- CsLu7S11 (Cmce, 152 atoms per cell, 293 K, diffraction): unit cell volume (measured) 3820 Å³
- LaPd3S4 (NaPt3O4 type, Pm-3n, Z = 2, powder diffraction): unit cell volume (measured) 306 Å³
- Nb3B2 (U3Si2 type, P4/mbm, Z = 2): unit cell volume (measured) 126 Å³
- Nb5Si3 (β, W5Si3 type, I4/mcm, Z = 4): unit cell volume (measured) 510 Å³
- Ce(IO3)4 (tetragonal, P42/n, 34 atoms per cell): unit cell volume (measured) 521 Å³
- PtTe2 (CdI2 type, P-3m1, 3 atoms per cell, 864 K): unit cell volume (measured) 75 Å³
- MnCu1.5Ge0.5 (alloy, MgZn2 type, P63/mmc, 12 atoms per cell, x-ray diffraction): unit cell volume (measured) 166 Å³
- ThMn2Ge2 (ThCr2Si2 type, I4/mmm, 10 atoms per cell): unit cell volume (measured) 182 Å³
- SnSb2Te4 (R-3m, hexagonal axes, 21 atoms per cell, X-ray diffraction): unit cell volume (measured) 665 Å³
- Ca2Al2SiO7 (gehlenite, P-421m, Z = 2): unit cell volume (measured) 300 Å³
- Ce5Si3 (I4/mcm, Z = 4): unit cell volume (measured) 857 Å³
- Si3N4 (α, P31c, Z = 4, wool, X-ray diffraction): unit cell volume (measured) 292 Å³
- Al2O3 (corundum, R-3c, hexagonal axes, 30 atoms per cell, single crystal, hexagonal setting, single-crystal X-ray diffraction): unit cell volume (measured) 255 Å³
- KMo2P3O13 (C2/c, Z = 4, diffraction): unit cell volume (measured) 1080 Å³
- C5H6ON3Cl (Fdd2, Z = 16, 293 K, diffraction): unit cell volume (measured) 2810 Å³
- H4CN2O (P-421m, 16 atoms per cell, diffraction): unit cell volume (measured) 151 Å³
- WB2 (hexagonal, P63/mmc, Z = 4): unit cell volume (measured) 107 Å³
- LiTl (Pm-3m, Z = 1, diffraction): unit cell volume (measured) 41 Å³
- CsZn4As3 (P4/mmm, Z = 1, 200 K, diffraction): unit cell volume (measured) 185 Å³
- Ga4Ni3 (Ga4Ni3 type, Ia-3d, 112 atoms per cell): unit cell volume (measured) 1490 Å³
- SmCu4Ag (AuBe5 type, F-43m, Z = 4, powder, X-ray diffraction): unit cell volume (measured) 371 Å³
- USiO4 (coffinite, zircon type, I41/amd, 24 atoms per cell, synthetic): unit cell volume (measured) 309 Å³
- ZnAu (Pm-3m, 2 atoms per cell, diffraction): unit cell volume (measured) 31 Å³
- C3H10O2N10 (P-1, 50 atoms per cell, 173 K, diffraction): unit cell volume (measured) 451 Å³